DFT results

Calculations on PbTiSe2 (space group R-3m) with DFT (r2SCAN) yield a ΔE_f of -1.00 eV atom⁻¹.
With r2SCAN+rVV10, we obtain for Pd2AuTe3Se3 (space group P31m) a volume of 22.3 Å³/atom.
With hybrid DFT (HSE06), we obtain for Ba2SrTeO6 (space group R-3) a magnetization M of 0.00 μB per atom.
Calculations on LiF (lithium fluoride) (+1% biaxial strain in the (111) plane) with PBEsol+D3(BJ) yield a theoretical direct band gap of 8.900 eV. When unstrained LiF (Fm-3m) is measured, the band gap is 14.2 eV (single crystal, direct).
With MACE-MPA-0 (machine-learned potential), we obtain for the TaMn2Al(110) surface (space group Fm-3m) (6.3 Å film) a surface energy of 2.34 J/m2.
Calculations on SrSi2 (space group P6/mmm) with DFT (r2SCAN) yield a theoretical bandgap of 0.00 eV. When SrSi2 (P4132) is measured, the band gap is 0.04 eV (infrared optical conductivity).
Calculations on C15 YCo2 with DFT (r2SCAN) yield a volume of 15.4 Å³/atom. Experimentally, it has a volume of 15.65 Å³/atom (diffraction).
Calculations on LaAg2In (space group Fm-3m) with DFT-PBE yield a ΔE_f of -0.38 eV atom⁻¹.
Calculations on LiPd2H (space group I4/mmm) with DFT (r2SCAN) yield an electrical resistivity due to phonon scattering at 300 K in the direction of highest conductivity, calculated with r²SCAN of 4.25 micro-ohm cm, a maximum-to-minimum directional resistivity ratio from the r²SCAN functional of 1.13, a r2SCAN electron-phonon resistivity at 77 K in the Ziman approximation of 0.67 micro-ohm cm, a phonon-limited temperature coefficient of resistivity α (r2SCAN, 300 K) of 0.41 % per K, a τ_Drude (300 K, r2SCAN) of 24.7 fs and a ħω_p (r²SCAN) of 6.70 eV.
With r2SCAN+D4, we obtain for Bi3CdO5I (space group P2_1) a frequency of the softest optical mode at the Brillouin-zone center of 28 cm^-1, a highest optical phonon frequency for q → 0 including the nonanalytic term of 563 cm^-1 and a minimum eigenvalue of the static dielectric tensor of 15.28.
With DFT-PBEsol, we obtain for NbSiAs (space group P4/nmm) (-1.2% biaxial strain in the (001) plane) a density of states N(E) averaged over approximately E_F ± 0.2 eV of 0.191 states/eV per atom, an isotropically averaged Drude plasma energy of 2.101 eV, a Drude ħω_p (ab-plane component) of 2.215 eV, a c-axis Drude plasma frequency of 1.853 eV, a direction-averaged ρλ of 48.59 10⁻¹⁶ Ω m² and a resistivity–mean free path product in the basal plane of 42.61 10⁻¹⁶ Ω m².
With DFT-PBE, we obtain for SiGeO4 (space group I41md) a volume of 8.9 Å³/atom.